Simulation summary

We ran hybrid DFT (HSE06) on AgSbSn (space group Amm2, No. 38) and found that its calculated bandgap energy is 0.0 eV.
We ran r²SCAN+rVV10 on recoil-free γ-ray resonance absorption by antimony-121 in HgBaCs2Sb2 (space group Pmc21, No. 26) and found that its ⟨δ⟩ relative to InSb is 0.47 mm/s.
We ran HSE06+D3(BJ) on VBr3 (vanadium(III) bromide) (space group C2/m, No. 12) and found that its net magnetization is 0.5 Bohr magnetons per atom.
When wurtzite InN (space group P63mc) is calculated with BEEF-vdW, the elastic modulus C33 is 200 GPa, the elastic modulus C44 is 46.6 GPa and the elastic modulus C66 is 53.3 GPa. When InN (P63mc) is measured, the C33 is 265 GPa (film, grazing-incidence inelastic x-ray scattering), the C44 is 55 GPa (film, grazing-incidence inelastic x-ray scattering) and the C66 is 58 GPa (film, grazing-incidence inelastic x-ray scattering).
We ran DFT (r2SCAN) on Sr3Ga3Ge2TaO14 (space group P321, No. 150) and found that its k²_max (thickness-shear mode) is 3.0 %, its largest effective e_31 of a substrate-clamped film is 0.53 C m⁻² and its energy-harvesting figure of merit FOM_max is 2.7 GPa.
When CaBa3Te2Se2 (space group Imm2, No. 44) is calculated with AM05 (remark: doubtful: it includes the strain energy of another functional's geometry), the total energy with respect to the Cmmm-ordered phase is -25.71 meV atom⁻¹.
When Ba4Si2Te5Se3 (space group P1, No. 1) is calculated with r²SCAN+rVV10, the E above hull is 7 meV atom⁻¹, the cohesive energy per atom is 4.26 eV per atom, the density is 5.13 g/cm3 and the formation energy E_f calculated with spin–orbit coupling (SOC) is -1.455 eV per atom.
When BaMgAg2Al (space group I-4m2) is calculated with PET-MAD-S 1.6 (machine-learned potential), the enthalpy of formation is -0.2 eV per atom.